{"formula": "Mg6Se5S", "sg": "C2/m", "case": "F(S)", "xc": "DD-RSH-CAM", "transition level above valence band (+1/0) [eV]": 3.22, "transition level below conduction band (+1/0) [eV]": 0.01, "transition level above valence band (0/-1) [eV]": 3.23, "transition level below conduction band (0/-1) [eV]": 0.00}
{"formula": "calcium palladium antimonide Ca2Pd6Sb", "sg": "C2/m", "xc": "DFT-PBEsol", "volume [Å³/atom]": 18.6}
{"formula": "palladium telluride Pd3Te4", "sg": "Fd-3m", "xc": "DFT-r2SCAN", "resistivity rise at 300 K [% per K]": 0.35, "resistivity at 77 K [μΩ cm]": 7.9, "resistivity of 8nm wire along best of three axes at 300 K [μΩ cm]": 57, "current weighted mean free path at 300 K [nm]": 5.1, "Drude lifetime at 300 K [fs]": 9.2, "electronic thermal conductivity by Wiedemann Franz at 300 K [W/(m K)]": 18}
{"formula": "Fe-Ni compound Fe3Ni", "sg": "R-3m", "case": "(10-11) slab, terminated by FeNi over 2 Fe", "xc": "DFT-r2SCAN", "work function [eV]": 4.27}
{"formula": "nickel platinum oxide NiPtO3", "sg": "P21/c", "case": "(112) slab", "xc": "DFT-r2SCAN", "surface energy [J/m2]": 1.67}
{"formula": "copper cadmium gallium telluride CuCd2GaTe4", "sg": "I-4", "xc": "r2SCAN, on the structure from HSEsol, of the electrons alone, at long wavelengths", "refractive index in r2SCAN": 3.034, "birefringence in r2SCAN": 0.024}
{"formula": "francium lithium mercury selenide FrLiHgSe2", "sg": "I-4m2", "xc": "DFT-PBEsol", "volume [Å³/atom]": 28.1}
{"formula": "scandium nickel copper boride ScNi3CuB", "sg": "P6/mmm", "xc": "DFT-r2SCAN", "unscreened plasma energy of free electrons [eV]": 4.52, "least unscreened plasma energy over polarisations [eV]": 3.76, "lowest plasmon [eV]": 14.24, "plasmonic quality −ε1/ε2 at 633 nm": 0.58, "sunlight absorbed by an opaque piece [%]": 36, "daylight through a 10 nm film [%]": 29}
{"formula": "Sr3B2S6", "sg": "C2/c", "case": "V(B)", "xc": "r2SCAN with HSE06 band edges", "remark": "further charges may be stable", "transition level above valence band (+1/-1) [eV]": 1.56, "transition level below conduction band (+1/-1) [eV]": 1.74, "transition level above valence band (-1/-3) [eV]": 2.54, "transition level below conduction band (-1/-3) [eV]": 0.76}
{"formula": "Zr-Ta-Rh compound Zr6TaRh5", "sg": "Immm", "xc": "DFT-r2SCAN", "plasma frequency [eV]": 3.62, "rms Fermi velocity [×10⁵ m/s]": 3.41, "resistivity times mean free path [×10⁻¹⁶ Ω m²]": 14.0, "lowest plasma frequency [eV]": 3.19, "highest plasma frequency [eV]": 4.11, "resistivity times mean free path along best axis [×10⁻¹⁶ Ω m²]": 11.5}
{"formula": "yttrium zinc oxide Y4Zn2O", "sg": "C2/m", "xc": "DFT-r2SCAN", "ratio of the second-greatest to the greatest of the three principal plasma energies": 0.52, "share of sunlight that a flat surface absorbs [%]": 47, "transmittance of daylight through a film 200 nm thick [%]": 0.00, "plasmonic quality −ε1/ε2 at 555 nm": 0.11, "reflectance at 555 nm [%]": 48, "contrast of the reflectance between polarisations at 555 nm [points]": 7}
{"formula": "Fr5NbO4F2", "sg": "Amm2", "xc": "r2SCAN+rVV10", "theoretical band gap [eV]": 3.57}
{"formula": "Mg-Au-Zn compound Mg2Au5Zn", "sg": "Pbam", "xc": "DFT-r2SCAN", "unscreened plasma energy of free electrons [eV]": 7.24, "least unscreened plasma energy over polarisations [eV]": 7.04, "plasmonic quality −ε1/ε2 at 633 nm": 1.5, "sunlight absorbed by an opaque piece [%]": 18, "daylight through a 10 nm film [%]": 28, "width of hyperbolic range [eV]": 0.00}
{"formula": "strontium indium oxide Sr3InO", "sg": "Pm-3m", "case": "(001) in-plane biaxial strain of +2%", "xc": "DFT-HSE06", "remark": "without LO-TO splitting", "highest zone-center phonon [cm-1]": 273}
{"formula": "orthorhombic-I HfO2", "case": "N(O), 8c site (0.13, 0.71, 0.37)", "xc": "DFT-HSE06", "emission width at 300 K (electron capture at charge 0) [eV]": 0.71}
{"formula": "cattiite (Mg3(PO4)2·22H2O)", "xc": "r2SCAN+rVV10", "electrons per atom (filled shells, H 1s)": 0.4, "band centre from the valence band top (filled shells, H 1s) [eV]": -6.58, "electrons per atom (filled shells, P 3p)": 1.1, "band centre from the valence band top (filled shells, P 3p) [eV]": -4.21, "electrons per atom (filled shells, O 2p)": 5.1, "band centre from the valence band top (filled shells, O 2p) [eV]": -3.17}
{"formula": "Sc(TeO3)F", "sg": "Pnna", "case": "H(i)", "xc": "r2SCAN with HSE06 band edges", "transition level above valence band (+1/0) [eV]": 3.19, "transition level below conduction band (+1/0) [eV]": 1.41, "transition level above valence band (0/-1) [eV]": 3.23, "transition level below conduction band (0/-1) [eV]": 1.37}
{"formula": "copper niobium oxide CuNbO3", "sg": "P21/c", "xc": "PBE0", "theoretical band gap [eV]": 2.58, "measured": "CuNbO3 (C2/m): band gap = 1.89 eV (powder, diffuse reflectance)"}
{"formula": "Na2CaUS4", "sg": "I-4m2", "xc": "DFT-HSE06", "theoretical band gap [eV]": 2.46}
{"formula": "TiRu2PtAl2", "sg": "Cmmm", "xc": "PET-OMat-S (machine-learned potential)", "lowest optical phonon at the zone centre (negative if imaginary) [cm⁻¹]": 113.9}
{"formula": "Ca2B2SiO7", "sg": "P-421m", "case": "-2% uniaxial strain along [100]", "xc": "DFT-HSE06", "theoretical band gap [eV]": 7.77}
{"formula": "ScRhAu", "sg": "P63/mmc", "xc": "DFT-r2SCAN", "resistivity times mean free path along worst axis [×10⁻¹⁶ Ω m²]": 13.4}
{"formula": "ordered Ti2Te2.5S0.5", "sg": "C2/m", "xc": "DFT-r2SCAN", "nearest neighbours (Ti–S) [Å]": 2.34, "nearest neighbours (Ti–Te) [Å]": 2.73}
{"formula": "Y6AsTe3Se2", "sg": "C2/m", "xc": "r2SCAN+rVV10", "elastic constant (C44) [GPa]": 60.1, "elastic constant (C55) [GPa]": 59.5, "elastic constant (C66) [GPa]": 41.5, "elastic constant (C15) [GPa]": -25.2, "elastic constant (C25) [GPa]": 25.7, "elastic constant (C35) [GPa]": 0.3}
{"formula": "wurtzite InSb", "case": "uniaxial strain ∥ [0001]: -0.75%", "xc": "DFT-r2SCAN", "remark": "doubtful: differences from other cells or methods may come from unequal k-meshes, smearings or other settings; without LO-TO splitting", "highest zone-center phonon [cm-1]": 176, "measured": "unstrained InSb (zinc blende, F-43m): highest zone-centre phonon = 180 cm⁻¹ (Raman spectroscopy)"}
{"formula": "Pt-Ag compound PtAg3", "sg": "Pm-3m", "case": "(311) slab, 7.3 Å slab", "xc": "DFT-PBEsol", "work function [eV]": 4.77}
{"formula": "copper nickel telluride CuNiTe2", "sg": "P-4m2", "xc": "r2SCAN+rVV10", "interband ε2 (3 eV)": 5.6, "interband ε2 (5 eV)": 7.2}
{"formula": "corundum-type Mn2O3", "xc": "PET-OMat-S (machine-learned potential)", "remark": "without LO-TO splitting", "highest zone-center phonon [cm-1]": 516}
{"formula": "ordered Mg0.5Zn0.5S", "sg": "Pna21", "case": "carriers: electrons", "xc": "a thermal average over PBEsol's bands (fitted to HSE06's)", "electrons' conductivity mass on HSE06's bands [mₑ]": 0.252}
{"formula": "CaAg in contact with ZnO(0001)", "xc": "r2SCAN with HSE06 band edges", "remark": "this method failed its lab check", "electron barrier [eV]": -0.27, "hole barrier [eV]": 2.77}
{"formula": "Na2H6PtO6", "sg": "P-3", "case": "isolated sheet, 1-layer-thick film", "xc": "TASK", "surface ionization energy [eV]": 4.95}
{"formula": "Ag3Tl3Te4Se2", "sg": "C2/m", "xc": "r2SCAN+SOC", "remark": "doubtful: it includes the strain energy of another functional's geometry", "formation energy [eV/atom]": -0.13}